Computed values

Crystal	Space group	System	expt.	Theory	Remark	Result
Si2O3	R-3c	(10-11) surface	-	r²SCAN	-	surface energy 1.48 J/m2
C1 Ge1 Si6	R3m, no. 160	-	-	PBEsol	-	formation energy 0.24 eV/atom
Rh2 Se4 Zn1	Fd$\bar{3}$m, no. 227	at 300 K	-	r²SCAN	-	lattice thermal conductivity 14 W/(m K); isotopically pure lattice thermal conductivity 14 W/(m K); lattice thermal conductivity in 100 nm grains 6.1 W/(m K); lattice thermal diffusivity 7.4 mm²/s; isochoric heat capacity 1.90 MJ/(m³ K); heat capacity weighted anharmonic linewidth percent of frequency 0.71
amorphous Al$_{2}$O$_{3}$/Ta$_{2}$O$_{5}$-doped TeO$_{2}$ (19.9 mol% Al$_{2}$O$_{3}$ and 4.3 mol% Ta$_{2}$O$_{5}$)	-	-	-	r2SCAN+rVV10	a learned potential made the glass	density 5.033 g/cm³; Young's modulus 58.1 GPa; mean coordination of the cations 4.12; mean bond length 1.880 Å; formation energy -1.86 eV/atom
C5H5NO	P41212	at 6 GPa	-	HSE06+D3	-	calculated smallest direct gap 4.250 eV; hole mass (harmonic mean over directions) 2.220 m_e
Mg3AuZn	Imma	-	-	r²SCAN	-	colour CIELAB (L*) 88; colour CIELAB (a*) -1; colour CIELAB (b*) -1; colour CIELAB (C*) 2
Zn4HgS2Te3	Cm	-	-	PBEsol	-	volume 25.3 Å³/atom
Sn1 Yb1	P4/mmm, no. 123	-	-	r²SCAN	-	mean Bader charge (Yb) 1.24 e; mean Bader charge (Sn) -1.24 e
tungsten dioxydichloride (WO$_{2}$Cl$_{2}$)	Pmc2$_{1}$, no. 26	vacancy on the Cl sublattice (V$_\text{Cl}$), in equilibrium with the phases into which the crystal would decompose	-	r2SCAN+rVV10 with HSE06 band edges	further charges may be stable	formation energy with Fermi level in mid gap 0.25 eV
Bi2Fe2O5	Pnma	-	-	r2SCAN+U+rVV10	-	largest atomic moment 3.43 μB; magnetisation 0.00 T; lead of parallel spins over the best other order -36 meV per magnetic atom
MoCoB	Pnma	-	-	r²SCAN	-	rms displacement at 298 K (Mo, a) 0.046 Å; rms displacement at 298 K (Mo, b) 0.051 Å; rms displacement at 298 K (Mo, c) 0.046 Å; rms displacement at 298 K (Co, a) 0.050 Å; rms displacement at 298 K (Co, b) 0.052 Å; rms displacement at 298 K (Co, c) 0.052 Å
C1 Cr1 Na3 O7 Si1	P2$_{1}$/m, no. 11	-	-	r2SCAN+U	-	electrons per atom (filled shells, Cr 3d) 4.1; band centre from the valence band top (filled shells, Cr 3d) -2.06 eV; electrons per atom (filled shells, Si 3p) 0.9; band centre from the valence band top (filled shells, Si 3p) -4.48 eV; electrons per atom (filled shells, C 2p) 1.4; band centre from the valence band top (filled shells, C 2p) -7.30 eV
Cr1 O6 Sr2 Ta1	Fm$\bar{3}$m, no. 225	-	-	HSE06	-	sizes of the largest moments within atomic spheres (Cr) 2.40 μB
Ca1 Mg2 Pd1	Cmcm, no. 63	-	-	r²SCAN	-	resistivity times mean free path along worst axis 17.7 ×10⁻¹⁶ Ω m²
Br6 In2 Sn1	R3, no. 146	-	-	r2SCAN+rVV10	-	energy above hull 30 meV/atom; cohesive energy 2.83 eV/atom; density 4.71 g/cm³; formation energy with spin-orbit coupling -0.858 eV/atom
Ag1 Mg1 O7 P2	C2, no. 5	-	-	r²SCAN	-	bulk modulus 113 GPa
KAlTe2	Immm	-	-	PBEsol	-	volume 38.1 Å³/atom
LaYV2O8	I-4	-2% biaxial strain in the (100) plane	-	SevenNet-0 (machine-learned potential)	-	volume 12.8 Å³/atom
α-tin(II) selenide	-	-	electronic permittivity 18 (single crystal, along b, 295 K, far-infrared reflectance), refractive index 3.8 (at 589 nm)	r2SCAN and r2SCAN+rVV10	-	electronic permittivity 15.1; ionic permittivity 15.4; refractive index 3.88; birefringence 0.259; reflectance below the gap 0.349; electronic polarisability 10.7 Å³ per formula unit
Co2 Zn3 Zr3	P$\bar{6}$2m, no. 189	-	-	r²SCAN	-	reflectance (450 nm) 54 %; reflectance (550 nm) 58 %; reflectance (633 nm) 57 %; reflectance (650 nm) 57 %
Al1 Ni1 Pt1 Ti1	F$\bar{4}$3m, no. 216	-	-	r²SCAN	-	density 9.810 g/cm³; mean distance to the nearest neighbour 2.624 Å; lattice constant a 6.060 Å; mean distance from the Pt site to its 8 nearest neighbours 2.624 Å
Cs1 Eu1 S4 V1	P2$_{1}$/m, no. 11	-	-	r2SCAN+rVV10	-	site moments (Eu) 6.68 μB; site moments (V) 0.23 μB
As2 Eu1 Hf1 O8	C2, no. 5	-	-	r²SCAN	-	energy above hull 69 meV/atom; cohesive energy 5.45 eV/atom; density 5.74 g/cm³; formation energy with spin-orbit coupling -2.361 eV/atom
a-Al$_{2}$O$_{3}$-ZrO$_{2}$-HfO$_{2}$ (37.8 mol% HfO$_{2}$ and 22 mol% Al$_{2}$O$_{3}$, balance ZrO$_{2}$)	-	-	-	r2SCAN+rVV10	a learned potential made the glass	density 6.206 g/cm³; Young's modulus 143.778 GPa; mean coordination of the cations 5.858; mean bond length 2.035 Å; formation energy -3.532 eV/atom
Pd1 S4 Sn1	C2/m, no. 12	-	-	rVV10	-	volume 21.3 Å³/atom
KLi2TiCl6	P-1	-	-	r2SCAN+U+rVV10	-	electron density of states mass 5.3 m_e; effective density of conduction states at 300 K 3.1e+20 per cm³; distance to the next conduction band of its spin 0.05 eV; distance to the conduction bottom of the other spin 0.64 eV; hole mass 10 m_e; hole density of states mass 5.9 m_e
a-Al$_{0.66}$Ca$_{0.2}$Si$_{0.14}$O$_{x}$N$_{y}$ (N/(N+O) = 0.17)	-	-	-	r2SCAN+rVV10	a learned potential made the glass	harmonic heat capacity (100 K) 0.246 J/(g K); harmonic heat capacity (150 K) 0.410 J/(g K); harmonic heat capacity (200 K) 0.551 J/(g K); harmonic heat capacity (250 K) 0.665 J/(g K); harmonic heat capacity (300 K) 0.756 J/(g K); harmonic heat capacity (400 K) 0.883 J/(g K)
Cr2 Si2 U1	I4/mmm, no. 139	-	-	r²SCAN	-	states at Fermi level with spin-orbit coupling 0.92 per eV per atom
B2PAs	I-42d	-	-	r2SCAN+D3(BJ)	-	lowest optical phonon at the zone centre (negative if imaginary) 224.8 cm⁻¹; mean electronic relative permittivity 9.101; long-wavelength refractive index (mean over directions) 3.017
NaAgCu2Zr2S6	Amm2	1 + 1 superlattice	-	r²SCAN	-	mean distance from Ag to its 6 nearest neighbours 2.919 Å
Br4 Cs2 S1	I4/mmm, no. 139	-	-	r2SCAN+rVV10	-	formation energy -1.14 eV/atom
P-3m1 CaI2(0001) on P63/m Si3N4(0001)	-	-	-	r2SCAN+rVV10 with HSE06 band edges	-	valence offset (film less substrate) -1.68 eV; conduction offset (film less substrate) -3.19 eV